{"formula": "La2 Mg1 O4", "sg": "Cmce", "xc": "r²SCAN", "calculated direct band gap [eV]": 3.63}
{"formula": "C8H16Cu4I4S4", "sg": "P4/n", "xc": "HSE06", "calculated direct band gap [eV]": 2.76, "calculated fundamental gap including spin–orbit effects [eV]": 2.57, "calculated lowest direct bandgap including spin-orbit interaction [eV]": 2.72}
{"formula": "Ba2 Cr1 Se3", "sg": "Pnma", "xc": "HSE06", "calculated direct band gap [eV]": 1.31}
{"formula": "Cl6 Fe1 Sc1 Tl1", "sg": "C2", "xc": "HSE06", "calculated direct band gap [eV]": 3.70, "calculated fundamental gap including spin–orbit effects [eV]": 3.67}
{"formula": "Cs1 I5 Yb2", "sg": "Cmcm", "xc": "HSE06", "calculated direct band gap [eV]": 3.35, "calculated fundamental gap including spin–orbit effects [eV]": 2.73, "ρ_calc [g/cm³]": 4.95, "decomposition energy ΔE_d (compound minus competing phases) [meV per atom]": 12}
{"formula": "CdI2-type MgBr2", "xc": "HSE06+D3", "calculated direct band gap [eV]": 5.63, "ρ_calc [g/cm³]": 3.99, "decomposition energy ΔE_d (compound minus competing phases) [meV per atom]": -920, "lab value": "band gap = 8.2 eV, density = 3.7 g/cm³ (298 K)"}
{"formula": "F6 Se1 Sr1", "sg": "Fm-3m", "xc": "r²SCAN", "calculated direct band gap [eV]": 4.97}
{"formula": "rhombohedral V2O3", "xc": "HSE06", "calculated direct band gap [eV]": 1.88, "lab value": "V2O3 (C2/c): band gap = 0.6 eV (at an unstated temperature)"}
{"formula": "As4 K6 Nb1 Tl1", "sg": "Pnma", "xc": "r²SCAN+rVV10", "calculated direct band gap [eV]": 1.54, "calculated fundamental gap including spin–orbit effects [eV]": 1.45}
{"formula": "Al3 Ga1 O6", "sg": "Cm", "xc": "HSEsol", "calculated direct band gap [eV]": 5.97, "calculated fundamental gap including spin–orbit effects [eV]": 5.80, "ρ_calc [g/cm³]": 4.35, "decomposition energy ΔE_d (compound minus competing phases) [meV per atom]": 27, "lab value": "Al3 Ga1 O6 (alloy, R-3c): band gap = 7.88 eV (film, XPS energy-loss onset)"}
{"formula": "Cs1 O7 Rb2 U2", "sg": "Cmcm", "xc": "HSE06", "calculated direct band gap [eV]": 2.97}
{"formula": "BeTe4SeO10F4", "sg": "Pm", "xc": "HSE06+D3", "calculated direct band gap [eV]": 5.13, "ρ_calc [g/cm³]": 4.78, "decomposition energy ΔE_d (compound minus competing phases) [meV per atom]": 28}
{"formula": "Al1 O9 V3", "sg": "C2/c", "xc": "HSE06", "calculated direct band gap [eV]": 3.90, "calculated fundamental gap including spin–orbit effects [eV]": 3.90}
{"formula": "Al1 O4 V1", "sg": "I-4", "xc": "HSE06", "calculated direct band gap [eV]": 5.18, "calculated fundamental gap including spin–orbit effects [eV]": 5.01}
{"formula": "Cl4 Cs1 Rb3", "sg": "Cmmm", "xc": "HSE06", "calculated direct band gap [eV]": 6.27, "calculated fundamental gap including spin–orbit effects [eV]": 6.22}
{"formula": "Rb2PbUS4", "sg": "P2/m", "xc": "HSE06", "calculated direct band gap [eV]": 2.58}
{"formula": "Na4PuO5", "sg": "I4/m", "xc": "HSE06", "calculated direct band gap [eV]": 2.85}
{"formula": "layered LiRhO2", "xc": "HSE06", "calculated direct band gap [eV]": 3.39}
{"formula": "Ga2 Mg3 Se6", "sg": "R3", "xc": "HSE06", "calculated direct band gap [eV]": 2.36, "calculated fundamental gap including spin–orbit effects [eV]": 2.30}
{"formula": "As9 Ga8 In2 P1", "sg": "P1", "xc": "HSE06", "calculated direct band gap [eV]": 1.33}
{"formula": "F1 O7 Ta3", "sg": "Cmmm", "xc": "r²SCANh", "calculated direct band gap [eV]": 3.25, "calculated fundamental gap including spin–orbit effects [eV]": 2.75, "ρ_calc [g/cm³]": 7.22, "decomposition energy ΔE_d (compound minus competing phases) [meV per atom]": 73}
{"formula": "Co1 Mg1 Mn3 O8", "sg": "C2/m", "xc": "HSE06", "remark": "In HSE06's run a moment on Co fell from 1.80 to 0.03 μB. In many like cases that we examined, a state that kept its moment lay lower in HSE06, so this gap may be a higher state's, and far off", "calculated direct band gap [eV]": 3.27}
{"formula": "Hf1 O6 W1 Zn1", "sg": "P-421m", "xc": "r²SCANh", "calculated direct band gap [eV]": 4.02, "calculated fundamental gap including spin–orbit effects [eV]": 3.93, "ρ_calc [g/cm³]": 8.38, "decomposition energy ΔE_d (compound minus competing phases) [meV per atom]": 58}
{"formula": "KGeH", "sg": "P21/m", "xc": "HSE06", "calculated direct band gap [eV]": 1.08, "calculated fundamental gap including spin–orbit effects [eV]": 1.06}
{"formula": "Ga1 Sb1 Te1 Zn1", "sg": "R3m", "xc": "HSE06", "calculated direct band gap [eV]": 1.31, "calculated fundamental gap including spin–orbit effects [eV]": 1.06}
{"formula": "LaZrTaO6", "sg": "P312", "xc": "PBE0", "calculated direct band gap [eV]": 6.71, "calculated fundamental gap including spin–orbit effects [eV]": 6.65, "ρ_calc [g/cm³]": 6.51, "decomposition energy ΔE_d (compound minus competing phases) [meV per atom]": 41}
{"formula": "Ba3Fe2O6", "sg": "P21/c", "xc": "HSE06", "calculated direct band gap [eV]": 4.47, "ρ_calc [g/cm³]": 4.95, "decomposition energy ΔE_d (compound minus competing phases) [meV per atom]": 8}
{"formula": "Hg1 O1 Se1 Sr1", "sg": "P63mc", "xc": "r²SCAN", "calculated direct band gap [eV]": 0.91, "calculated fundamental gap including spin–orbit effects [eV]": 0.82}
{"formula": "Ba3 Ir1 Mg1 O6", "sg": "R-3c", "xc": "HSE06", "calculated direct band gap [eV]": 1.48}
{"formula": "Mg3 O4 V1", "sg": "Cmmm", "xc": "GW (G₀W₀@r²SCAN)", "calculated direct band gap [eV]": 3.58, "quasiparticle weight at the valence band maximum": 0.74, "quasiparticle weight at the conduction band minimum": 0.84}
{"formula": "MgHgCd2S4", "sg": "I-42m", "xc": "GW (G₀W₀@r²SCAN)", "calculated direct band gap [eV]": 2.49, "quasiparticle weight at the valence band maximum": 0.77, "quasiparticle weight at the conduction band minimum": 0.80, "calculated fundamental gap including spin–orbit effects [eV]": 2.48, "calculated lowest direct bandgap including spin-orbit interaction [eV]": 2.48}
{"formula": "Ba1 O4 Sr1 Tc1", "sg": "I4mm", "xc": "HSE06", "calculated direct band gap [eV]": 3.27}